First-principles data

With rev-vdW-DF2, we obtain for CdIn2F4 [I4/mmm] a ΔE_vac across an isolated layer of 0.00 eV and a surface EA of an isolated monolayer of 3.405 eV. With r²SCAN-L, we obtain for Zr6Ge2Al [P-62m, No. 189] a DOS near E_F (about ±0.2 eV) of 1.054 states/eV per atom. With HSE06 with spin–orbit coupling, we obtain for positive charge carriers (holes) in La3SnO6 [Cmc2_1, No. 36] a thermoelectric power at 300 K and a carrier density of 1e+18 cm⁻³ of 0 μV K⁻¹, a thermoelectric power at 300 K and a carrier density of 1e+19 cm⁻³ of 3 μV K⁻¹, a thermoelectric power at 300 K and a carrier density of 1e+20 cm⁻³ of 23 μV K⁻¹ and a thermoelectric power at 300 K and a carrier density of 1e+21 cm⁻³ of -1 μV K⁻¹. Calculations on Pd2In [Pnma, No. 62] with r2SCAN yield a V/N of 16.6 Å3/atom. With r2SCAN, we obtain for amorphous Si62Zr22Al16 oxynitride with 25% N (remark: a learned potential made the glass) a low-frequency dielectric constant of 9.014. Calculations on Ga3Al2As5 [I-4m2] with PBEsol+D3(BJ)+SOC yield a V/N of 22.1 Å3/atom. Calculations on AgGaTeSe [I212121] with r²SCAN and r²SCAN+rVV10 yield a max. EO coefficient r_ij of 5.58 pm/V, a largest EO figure of merit n³r of 146 pm/V and a largest n³r divided by the dielectric constant along the field of 12.8 pm/V. With r²SCAN with spin–orbit coupling, we obtain for conduction-band electrons in TlAlCl4 [Pnma, No. 62] a thermoelectric power at 300 K and a carrier density of 1e+18 cm⁻³ of -701 μV K⁻¹, a thermoelectric power at 300 K and a carrier density of 1e+19 cm⁻³ of -503 μV K⁻¹, a thermoelectric power at 300 K and a carrier density of 1e+20 cm⁻³ of -305 μV K⁻¹ and a thermoelectric power at 300 K and a carrier density of 1e+21 cm⁻³ of -107 μV K⁻¹. With r²SCAN with spin–orbit coupling, we obtain for YMg4Co [Pmma, No. 51] a spin part of the magnetisation of 0.08 T. Calculations on Sm2OS2 [P2_1/c, No. 14] (at a temperature of 300 K) with r2SCAN yield a lattice contribution to the thermal conductivity of 3.5 W m-1 K-1, a k_L (no isotope scattering) of 3.6 W m-1 K-1, a lattice thermal conductivity of a polycrystal with 100 nm grains of 2.4 W m-1 K-1, a lattice thermal diffusivity α_L of 2.0 mm²/s, a volumetric heat capacity at constant volume of 1.80 MJ/(m³ K) and a heat-capacity-weighted mean anharmonic linewidth relative to frequency (%) of 1.6. Calculations on Cs2Tl4O7 [P-31m, No. 162] with HSE06 yield a computed energy band gap of 1.11 eV. With r²SCAN+rVV10, we obtain for K2Cu2NpSe4 [C2/m, No. 12] a K-site V_zz of -0.83 ×10²¹ V/m², a potassium electric field gradient (EFG) asymmetry parameter of 0.16, an abs(C_Q) for K of 1.21 MHz, a K NQR frequency ν_NQR (highest line) of 0.609 MHz, a Cu-site V_zz of -1.43 ×10²¹ V/m² and a copper electric field gradient (EFG) asymmetry parameter of 0.88. Calculations on BiBO3 [P2_1/c, No. 14] with r2SCAN yield a ρ of 6.77 g/cm3, an energy relative to competing phases of 0 meV atom⁻¹ and an atomisation energy per atom of 5.38 eV/atom. Calculations on Pt8In2Bi [P4/mmm, No. 123] with r2SCAN yield a G of 58.1 GPa, a Young's modulus (Y) of 158 GPa, a Poisson's coefficient ν of 0.36, a ρ of 17.3 g/cm3, a hydrostatic bulk modulus of 187 GPa and a universal elastic anisotropy index of 0.45. With PBEsol, we obtain for Ti2Mo2C3 [C2/m, No. 12] (biaxial ε_∥ = +1.5%, (001) plane) (remark: without LO-TO splitting) a maximum zone-center phonon frequency (no LO-TO splitting) of 728 cm^-1. With r²SCAN+U, we obtain for LiFeGe2O6 [C2/c] a critical temperature for antiferromagnetic order of 17 K, a T_MF of 31 K, a Weiss temperature of -51 K, a spin wave (SW) bandwidth W_SW of 4.1 meV, a max. magnon speed of 2.0 km s⁻¹ and a spin-wave velocity along the slowest direction of 0.45 km s⁻¹. Experimentally, LiFeGe2O6 (P21/c) has a Néel temperature of 20.2 K. Calculations on ZrMo6S8 [P-1] with HSE06 yield a computed minimum direct band gap of 1.07 eV and a computed E_gap with SO coupling of 0.91 eV. With HSE06, we obtain for SrHgBr4 [I41/a] a computed energy band gap of 3.33 eV. With r2SCAN, we obtain for SrPtH4 [Immm] (on the lattice of CaPtH4) a mean distance to the closest neighbouring atom of 1.790 Å and an average distance from the Sr site to its 12 nearest neighbors of 2.583 Å. Calculations on IrNiAg3Pt2 [Cm, No. 8] with PBEsol+DMFT yield a maximum dynamically screened moment of a d shell in the paramagnetic state of 0.707 Bohr magnetons and a largest instantaneous d-electron local moment of 1.043 Bohr magnetons. With AM05, we obtain for SnRuGe [F-43m, No. 216] a stiffness matrix element C44 of 11.63 GPa, a Poisson's ratio from the Hill-averaged bulk and shear moduli of 0.448, an aggregate compressional wave velocity V_P of 4.204 km s⁻¹, a polycrystalline shear wave velocity of 1.293 km s⁻¹ and a Debye temperature from elastic constants of 164.7 K. With PBEsol0, we obtain for CsTiO6I [P312, No. 149] a computed smallest valence-to-conduction band gap at the same k-point of 4.337 eV. Calculations on HgSnS [Cmcm] with r²SCAN with spin–orbit coupling (remark: The undoped crystal's own electrons and holes change the coefficient by 10 μV/K or more up to 10²⁰ per cm³ at 300 K, up to 10²⁰ at 600 K and up to 10²⁰ at 900 K, and the second set's often at heavier doping and lower temperature too. Those values, of which some even have their sign reversed, hang on the overlap, and on giving electrons and holes the same relaxation time. r2SCAN can close a real gap. HSE06 gives these bands no gap) yield an undoped Seebeck coefficient α at 300 K (scattering rate ∝ DOS) of 28 μV K⁻¹, an undoped Seebeck coefficient α at 600 K (scattering rate ∝ DOS) of 28 μV K⁻¹ and an undoped Seebeck coefficient α at 900 K (scattering rate ∝ DOS) of 17 μV K⁻¹. Calculations on InSb [Cmcm] (+1% biaxial strain in the (010) plane) with r²SCAN-L yield a DOS near E_F (about ±0.4 eV) of 0.412 states/eV per atom. With r2SCAN, we obtain for Mg6SiO8 [Fm-3m, No. 225] (at a temperature of 600 K) a third-order force as a percentage of the second-order force for classical thermal displacements of 17, a percentage of the inverse lifetime of heat-carrying phonons due to four-phonon collisions of 7 and a tunnelling contribution as a percentage of thermal conductivity of 14. With r2SCAN, we obtain for VNi3 [Pmmn, No. 59] a DOS near E_F (about ±0.4 eV) of 0.824 states/eV per atom. With r2SCAN, we obtain for Sc5Ag3 [P4/mmm] a scandium 3d occupation number per atom of 1.9, a centre of gravity of the occupied Sc 3d states with respect to the Fermi energy of -1.28 eV, a silver 4d occupation number per atom of 9.7 and a centre of gravity of the occupied Ag 4d states with respect to the Fermi energy of -5.32 eV. With vdW-DF-cx, we obtain for SrCu2O3 [Cmmm, No. 65] a DOS near E_F (about ±0.4 eV) of 0.304 states/eV per atom. Calculations on Ca2Pt2InGa3 [Cm] with r2SCAN yield a V/N of 20.0 Å3/atom. With r²SCAN+rVV10, we obtain for Cu2MnSiTe4 [I-42m, No. 121] (at a temperature of 600 K) a single-grain lattice thermal conductivity κ_l (a axis, 100 nm grain) of 1.8 W m-1 K-1, an intragranular κ_lat along the b axis (grain size 100 nm) of 1.8 W m-1 K-1 and an intragranular κ_lat along the c axis (grain size 100 nm) of 1.4 W m-1 K-1. With PBEsol, we obtain for CaLiIn5 [P4/mmm] a ΔH_f of -0.27 eV/atom. With r2SCAN, we obtain for Ag2Au [Cm, No. 8] a V/N of 17.4 Å3/atom.